Simulation summary

## orthorhombic InNbB2O6 (Pmn21)
HSE06 results
calculated smallest direct gap: 3.26 eV
calculated E_gap with SO coupling: 3.25 eV

## tetragonal La2Mo3O12 (lanthanum(III) molybdate) (P-421m)
HSE06 results
calculated smallest direct gap: 5.21 eV
experiment: La2Mo3O12 (crystalline La2Mo3O12 with isolated MoO4 tetrahedra, C2/c): band gap = 3.6 eV (powder, diffuse reflectance)

## rhombohedral In2Zr3OF12 (R-3m)
HSE06 results
calculated smallest direct gap: 4.31 eV
calculated E_gap with SO coupling: 4.27 eV

## tetragonal mercury gallium aluminum sulfide (HgGaAlS4) (I-4)
HSE06 results
calculated smallest direct gap: 2.85 eV
calculated E_gap with SO coupling: 2.82 eV
calculated minimum direct band gap with spin-orbit coupling: 2.82 eV

## orthorhombic Mg2(BO3)F (Pnma)
GW (G₀W₀@r2SCAN) results
calculated smallest direct gap: 8.42 eV
Z_VBM: 0.81
CBM quasiparticle weight Z: 0.88

## BaPd2S3 (P41212)
HSE06 results
calculated smallest direct gap: 2.12 eV
calculated E_gap with SO coupling: 1.79 eV

## monoclinic copper magnesium oxide (Cu4MgO3) (P2)
r2SCAN results
calculated smallest direct gap: 0.80 eV

## trigonal CmSiBO5 (P31)
r2SCAN results
calculated smallest direct gap: 4.40 eV